| compound | symmetry | case | theory | remark | result | experiment |
|---|---|---|---|---|---|---|
| Ba3Sc2PuO9 | P-3m1 | - | DFT-r2SCAN | - | hole effective mass mh* in the (001) plane 2.2 mₑ; hole mass parallel to the c-axis 21 mₑ | - |
| Nb2Pd9Sb | P4/mmm | - | DFT-r2SCAN | - | ε1 at 633 nm 2.1; imaginary relative permittivity (2nk) at 633 nm 36 | - |
| Sr2(CN2)Cl2 | C2/m | interstitial N | r²SCAN with HSE06 band edges | - | zero-phonon transition energy for hole capture by the q = 0 defect 2.93 eV; lattice relaxation energy for hole capture by the 0 charge state 1.20 eV; average vibrational quantum for hole capture by a center of charge 0 155 meV; classical barrier for nonradiative hole capture in charge state 0 0.62 eV; photoluminescence peak energy for radiative recombination of a valence-band hole with the defect in charge state 0 1.72 eV; full width at half maximum of the emission band at 300 K for hole capture at charge 0 1.02 eV | - |
| Y4Ti3GeO14 | R-3m | Ti_Ge | r²SCAN with HSE06 band edges | further charges may be stable | photoluminescence linewidth at 300 K for recombination of a conduction-band electron with the defect in charge state +3 0.75 eV | - |
| BaSr2Ga2Si2 | Immm | - | DFT-r2SCAN | - | C_abs/V of a small sphere in water (400–700 nm) 12 μm²/μm³; C_abs/V of a small sphere in water (700–1350 nm) 4.3 μm²/μm³ | - |
| bismuth indate (BiInO3) | Pnma | - | r²SCANh | - | static k value 48.7 | BiInO3 (Pnma): static permittivity = 45 (film, impedance analyser) |
| non-crystalline Si40.9O13.6N45.5 | - | - | r²SCAN+rVV10 | a learned potential made the glass | mass density (ρ) 2.95 g/cc | - |
| LuNbGe4 | Amm2 | - | DFT-r2SCAN | - | frequency of the lowest Γ-point optical mode (negative values denote imaginary frequencies) 85.45 1/cm | - |
| Mg2SnSiN4 | I-42m | - | DFT-r2SCAN | - | volume per atom 12.1 Å³/atom | - |
| C13H18Cl2FeN4O | P1 | - | r²SCAN+rVV10 | - | second-order elastic constant C24 -0.6 GPa; second-order elastic constant C25 -0.4 GPa; second-order elastic constant C26 -3.1 GPa; second-order elastic constant C34 0.9 GPa; second-order elastic constant C35 0.7 GPa; second-order elastic constant C36 -2.9 GPa | - |
| cubic yttrium oxide | Ia-3 | H_O | DFT-HSE06 | - | zero-phonon transition energy for hole capture by the q = 0 defect 4.91 eV; lattice relaxation energy for hole capture by the 0 charge state 1.10 eV; average vibrational quantum for hole capture by a center of charge 0 61 meV; S (Huang–Rhys, lower bound) for h⁺ capture at q = 0 18.1; classical barrier for nonradiative hole capture in charge state 0 3.28 eV; photoluminescence peak energy for radiative recombination of a valence-band hole with the defect in charge state 0 3.80 eV | - |
| Tm6UO12 | R-3 | Zr_Tm, in the growth limit that most favours this defect | r²SCAN with HSE06 band edges | further charges may be stable; Its formation energy is below zero at every Fermi level, so either the crystal takes up this defect in bulk, or a competing phase that would limit it isn't listed | formation energy for EF in the middle of the band gap -1.09 eV | - |
| MgFe2SnO6 | R3 | T = 600 K | r²SCAN+U | - | frequency at 50% cumulative lattice thermal conductivity for 100 nm grains 89 1/cm; frequency at 90% cumulative lattice thermal conductivity for 100 nm grains 237 1/cm | - |
| Sc4Ni3Ir | Pmmm | - | DFT-r2SCAN | - | DOS at EF 0.59 per eV per atom | - |
| AgCuScCl6 | C2/c | - | r²SCAN+U | - | Bader partial charge averaged over Ag sites 0.69 e; Bader partial charge averaged over Cu sites 1.02 e; Bader partial charge averaged over Sc sites 2.01 e; Bader partial charge averaged over Cl sites -0.62 e | - |
| Sr2Co(OH)6 | P21/c | - | r²SCAN+U and HSE06 | - | static k value 11.7 | - |